Within hybrid DFT (HSE06), Li4BiCuO6 in C2, No. 5 is found to have a theoretical min. direct gap of 2.97 eV and a theoretical SOC-corrected band gap of 2.91 eV.

KMnSbI6 in P312, No. 149 was studied in r2SCAN+U+rVV10, where its maximum spin moment within an atomic sphere equals 4.62 Bohr magnetons.

Pt on Si's site in amorphous Si3N4 was studied in hybrid DFT (HSE06) (remark: this method missed its lab check in oxides; a learned potential made the glass; often inside a band), where its std. dev. over sites, vertical level vs. VBM, -2 → -3 equals 0.43 eV.

Within mBEEF, PtRh in P-6m2 is found to have a theoretical bandgap energy of 0.00 eV.

ScCu3 in R-3m, No. 166 was studied in DFT (r2SCAN), where its CIELAB lightness L* equals 80, its CIELAB a* (+ red, − green) equals 0.00, its b* value equals 13 and its CIE 1976 a,b chroma equals 13.

CaCu2Si8O20 in P-42_1c, No. 114 was studied in DFT (r2SCAN), where its theoretical min. direct gap equals 1.78 eV.

LaIr2Al3 in P6/mmm, No. 191 was studied in DFT (r2SCAN), where its unscreened Drude plasma energy equals 4.90 eV, its lowest principal unscreened plasma frequency equals 3.17 eV, its energy of the lowest plasmon mode equals 15.55 eV, its Q_LSP (−ε′/ε″) at 633 nm equals 0.39, its solar absorptance α_s (opaque) equals 41 % and its T_vis of a 10 nm film equals 37 %.

Within r2SCAN+rVV10 shifted to the HSE06 gap, C12H34N2Nd2O26P4 in P-1, No. 2 (remark: 4f levels left out) is found to have an absorption threshold for vertical transitions at α = 1 μm⁻¹ of 6.14 eV, a theoretical excess of the optical onset over the energy gap of 0.54 eV, an absorption threshold for vertical transitions at α = 10 μm⁻¹ of 6.55 eV, a linear absorption coefficient (direct transitions, 589 nm) of 0.00 per μm and an ideal PCE at 0.5 μm absorber thickness (direct transitions only) of 0.0 %.

Within DFT (r2SCAN), η-carbide W3Co3C is found to have a nearest-neighbour W–C distance of 2.12 angstrom and a NN Co–Co separation of 2.37 angstrom.

KBaEuWO6 in F-43m, No. 216 was studied in r2SCAN shifted to the HSE06 gap, where its absorption threshold for vertical transitions at α = 10 μm⁻¹ equals 3.65 eV, its linear absorption coefficient (direct transitions, 589 nm) equals 0.00 per μm and its ideal PCE at 0.5 μm absorber thickness (direct transitions only) equals 1.0 %.

Within MEAM (force field), Rh in R-3m, No. 166 (under 1.5 GPa pressure) is found to have a mean atomic volume of 13.7 Å^3/atom. In experiments on Rh (Fm-3m) at ambient pressure, the volume is 13.75 Å³/atom (diffraction).

Within DFT-PBEsol, the (010) Y2Rh2In surface in Immm, No. 71 (11.6 Å thin film) is found to have a density of states within about 0.2 eV of the Fermi energy of 0.700 states/eV per atom.

Na3Cr2NpSe6 in C2/m, No. 12 was studied in DFT (r2SCAN), where its convex hull distance ΔE_hull equals 35 meV atom⁻¹, its cohesion energy equals 3.78 eV per atom, its calculated density equals 5.38 g/cm3 and its formation energy with SOC equals -1.286 eV per atom.

Within DFT (r2SCAN), SrMgIn2Ga2 in P-3m1, No. 164 is found to have a shear modulus of elasticity of 10.9 GPa, a Young's modulus of 30.1 GPa, a Poisson's ratio ν of 0.38, a calculated density of 5.46 g/cm3, a modulus of hydrostatic compression of 40.0 GPa and a universal elastic anisotropy (A_U) of 9.1.

A neutral Si vacancy in Sn6SiO8 in F-43m (Si-rich) was studied in DFT (r2SCAN) (remark: Another defect let the crystal relax to a form that is 7 meV per atom lower, so the crystal is unstable at 0 K, and these numbers are for the undistorted form), where its unrelaxed defect formation energy equals 14.55 eV and its change in total magnetic moment equals 4 Bohr magnetons.

Ir4SiP in P4/mmm, No. 123 was studied in DFT (r2SCAN), where its a-axis resistivity at 300 K equals 6.7 uOhm cm and its resistivity ρ_c at T = 300 K equals 6.8 uOhm cm.

Within DFT (r2SCAN), Pb2GeF8 in C2/m, No. 12 (remark: elastically unstable) is found to have a stiffness matrix element C44 of 6.7 GPa, a stiffness matrix element C55 of 29.7 GPa, a stiffness matrix element C66 of 3.3 GPa, a stiffness matrix element C15 of -5.4 GPa, a stiffness matrix element C25 of 16.0 GPa and a stiffness matrix element C35 of -1.0 GPa.

S(i) migration in Si (diamond-cubic, net charge 0) was studied in RPA+ on HSE06's orbitals, where its migration energy barrier for 3D percolation equals 1.57 eV.

SO3 in P2_1/c, No. 14 was studied in hybrid DFT (HSE06), where its theoretical bandgap energy equals 7.49 eV.

the (10-10) SrAu2In surface in P6_3/mmc, No. 194 (12.4 Å thin film) was studied in DFT-PBEsol, where its work function φ equals 3.27 eV.

Within r2SCAN+U+rVV10, the (0001) Cs3W2Cl9 surface in P6_3/mmc, No. 194 (top layer Cs, then 3 Cl) is found to have a sphere-integrated magnetisation of the outermost tungsten atoms of 1.77 Bohr magnetons.

Within r2SCAN+U, NaLi2PuCl8 in P-1 is found to have a spontaneous magnetization of 0.11 T.

Ba3CrN3 in Cmcm, No. 63 was studied in DFT (r2SCAN), where its average volume of barium atoms by Bader partitioning equals 26.3 Å^3, its average volume of chromium atoms by Bader partitioning equals 14.1 Å^3 and its average volume of nitrogen atoms by Bader partitioning equals 18.0 Å^3.

Within DFT (r2SCAN), YRhGe3 in P2/m is found to have an average volume of yttrium atoms by Bader partitioning of 16.0 Å^3, an average volume of rhodium atoms by Bader partitioning of 20.5 Å^3 and an average volume of germanium atoms by Bader partitioning of 20.0 Å^3.